crystal & space group & experimental value & method & result \\
\hline
Mg2FeH6 & Fm-3m & linear thermal expansion coefficient = 19.5 10⁻⁶/K (powder, 295 K, high-temperature X-ray diffraction) & PET-OMAD-S (machine-learned potential) & frequency of the lowest Γ-point optical mode (negative values denote imaginary frequencies) 208.8 cm⁻¹; average linear CTE at 300 K 26.91 ppm/K; heat-capacity-weighted average of the mode Grüneisen parameters at 300 K 2.182; Cp (300 K) 114.66 J/(mol K); S(298.15 K) 95.40 J/(mol K) \\
AgCu2Al & P-6m2 & - & DFT (r2SCAN) & frequency of the lowest Γ-point optical mode (negative values denote imaginary frequencies) 68.69 cm⁻¹; average linear CTE at 300 K 16.87 ppm/K; in-plane (⊥ c) coefficient of linear thermal expansion at 300 K 16.99 ppm/K; c-axis coefficient of thermal expansion (CTE) at 300 K 16.62 ppm/K; heat-capacity-weighted average of the mode Grüneisen parameters at 300 K 2.285; Cp (300 K) 97.36 J/(mol K) \\
CuCdAlS₃ & Cm & - & DFT-PBEsol & frequency of the lowest Γ-point optical mode (negative values denote imaginary frequencies) 58.65 cm⁻¹; average linear CTE at 300 K 5.689 ppm/K; heat-capacity-weighted average of the mode Grüneisen parameters at 300 K 0.725; Cp (300 K) 133.62 J/(mol K); S(298.15 K) 183.12 J/(mol K) \\
AlInN2 & Pmn21 & - & DFT-PBEsol & frequency of the lowest Γ-point optical mode (negative values denote imaginary frequencies) 99.83 cm⁻¹; average linear CTE at 300 K 3.582 ppm/K; heat-capacity-weighted average of the mode Grüneisen parameters at 300 K 0.755; Cp (300 K) 70.88 J/(mol K); S(298.15 K) 66.56 J/(mol K) \\
WRu2Si & P4/mmm & - & PET-OMAD-S (machine-learned potential) & frequency of the lowest Γ-point optical mode (negative values denote imaginary frequencies) 137.3 cm⁻¹; average linear CTE at 300 K 6.795 ppm/K; heat-capacity-weighted average of the mode Grüneisen parameters at 300 K 2.080; Cp (300 K) 92.08 J/(mol K); S(298.15 K) 115.68 J/(mol K) \\
WMoPt₂ & Pmmm & - & DFT-PBEsol & frequency of the lowest Γ-point optical mode (negative values denote imaginary frequencies) 100.4 cm⁻¹; average linear CTE at 300 K 7.609 ppm/K; heat-capacity-weighted average of the mode Grüneisen parameters at 300 K 2.661; Cp (300 K) 99.72 J/(mol K); S(298.15 K) 146.12 J/(mol K) \\
cadmium tin diarsenide (CdSnAs2) & P4̄m2 & CdSnAs2 (I-42d): linear thermal expansion coefficient = 4.7 10⁻⁶/K (300 K), heat capacity = 97.6 J/(mol K), standard entropy = 173.3 J/(mol K) & DFT-PBEsol & frequency of the lowest Γ-point optical mode (negative values denote imaginary frequencies) 42.86 cm⁻¹; average linear CTE at 300 K 4.876 ppm/K; heat-capacity-weighted average of the mode Grüneisen parameters at 300 K 0.567; Cp (300 K) 95.60 J/(mol K); S(298.15 K) 161.00 J/(mol K) \\
La₄As₃Sb & Cmmm & - & DFT-PBEsol & frequency of the lowest Γ-point optical mode (negative values denote imaginary frequencies) 71.40 cm⁻¹; average linear CTE at 300 K 10.36 ppm/K; heat-capacity-weighted average of the mode Grüneisen parameters at 300 K 1.537; Cp (300 K) 197.52 J/(mol K); S(298.15 K) 321.52 J/(mol K) \\
NbMo₂ & Fmmm & - & PET-OMAD-S (machine-learned potential) & frequency of the lowest Γ-point optical mode (negative values denote imaginary frequencies) 142.3 cm⁻¹; average linear CTE at 300 K 5.290 ppm/K; heat-capacity-weighted average of the mode Grüneisen parameters at 300 K 1.455; Cp (300 K) 70.38 J/(mol K); S(298.15 K) 88.38 J/(mol K) \\
SrMg₃O₄ & Cmmm & - & DFT-PBEsol & frequency of the lowest Γ-point optical mode (negative values denote imaginary frequencies) 134.3 cm⁻¹; average linear CTE at 300 K 16.61 ppm/K; heat-capacity-weighted average of the mode Grüneisen parameters at 300 K 2.209; Cp (300 K) 168.64 J/(mol K); S(298.15 K) 159.20 J/(mol K) \\
NiAs-type baria (BaO) & - & BaO (Fm-3m): linear thermal expansion coefficient = 12.8 10⁻⁶/K, linear thermal expansion coefficient = 17.8 10⁻⁶/K (mean), heat capacity = 47.3 J/(mol K) (298.15 K); BaO (cubic, Fm-3m): standard entropy = 70 J/(mol K); BaO (rock salt, Fm-3m): Grüneisen parameter = 1.631 (298 K) & DFT (r2SCAN) & frequency of the lowest Γ-point optical mode (negative values denote imaginary frequencies) 79.47 cm⁻¹; in-plane (⊥ c) coefficient of linear thermal expansion at 300 K 15.63 ppm/K; c-axis coefficient of thermal expansion (CTE) at 300 K 13.90 ppm/K; heat-capacity-weighted average of the mode Grüneisen parameters at 300 K 1.800; Cp (300 K) 47.50 J/(mol K); S(298.15 K) 67.60 J/(mol K) \\
RbI & P63/mmc & RbI (Fm-3m): linear thermal expansion coefficient = 39.2 10⁻⁶/K (283 K), heat capacity = 53.18 J/(mol K) (298 K); RbI (NaCl type, Fm-3m): linear thermal expansion coefficient = 43 10⁻⁶/K; RbI (rock salt, Fm-3m): Grüneisen parameter = 1.447 (single crystal, 300 K); RbI (rocksalt, Fm-3m): linear thermal expansion coefficient = 39 10⁻⁶/K (293 K) & PET-OMAD-S (machine-learned potential) & frequency of the lowest Γ-point optical mode (negative values denote imaginary frequencies) 44.86 cm⁻¹; average linear CTE at 300 K 43.30 ppm/K; in-plane (⊥ c) coefficient of linear thermal expansion at 300 K 67.12 ppm/K; c-axis coefficient of thermal expansion (CTE) at 300 K -4.337 ppm/K; heat-capacity-weighted average of the mode Grüneisen parameters at 300 K 1.630; Cp (300 K) 52.72 J/(mol K) \\
MgCdHgS3 & Cm & - & PET-OMAD-S (machine-learned potential) & frequency of the lowest Γ-point optical mode (negative values denote imaginary frequencies) 36.30 cm⁻¹; average linear CTE at 300 K 2.666 ppm/K; heat-capacity-weighted average of the mode Grüneisen parameters at 300 K 0.295; Cp (300 K) 137.40 J/(mol K); S(298.15 K) 215.40 J/(mol K) \\
MgCd₂S₃ & P3̄m1 & - & PET-OMAD-S (machine-learned potential) & frequency of the lowest Γ-point optical mode (negative values denote imaginary frequencies) 78.08 cm⁻¹; average linear CTE at 300 K 20.00 ppm/K; in-plane (⊥ c) coefficient of linear thermal expansion at 300 K 21.52 ppm/K; c-axis coefficient of thermal expansion (CTE) at 300 K 16.95 ppm/K; heat-capacity-weighted average of the mode Grüneisen parameters at 300 K 2.265; Cp (300 K) 146.76 J/(mol K) \\
InAlO₂ & P6₃/mmc & - & DFT-PBEsol & frequency of the lowest Γ-point optical mode (negative values denote imaginary frequencies) 46.68 cm⁻¹; average linear CTE at 300 K 8.144 ppm/K; in-plane (⊥ c) coefficient of linear thermal expansion at 300 K 8.267 ppm/K; c-axis coefficient of thermal expansion (CTE) at 300 K 7.899 ppm/K; heat-capacity-weighted average of the mode Grüneisen parameters at 300 K 1.456; Cp (300 K) 76.12 J/(mol K) \\
magnesium selenide (MgSe) & R3m & MgSe (phase not stated): standard entropy = 62.8 J/(mol K) (298 K); MgSe (rock salt, Fm-3m): heat capacity = 47.98 J/(mol K) (298 K) & PET-OMAD-S (machine-learned potential) & frequency of the lowest Γ-point optical mode (negative values denote imaginary frequencies) 36.73 cm⁻¹; average linear CTE at 300 K 3.280 ppm/K; heat-capacity-weighted average of the mode Grüneisen parameters at 300 K 0.306; Cp (300 K) 46.24 J/(mol K); S(298.15 K) 68.34 J/(mol K) \\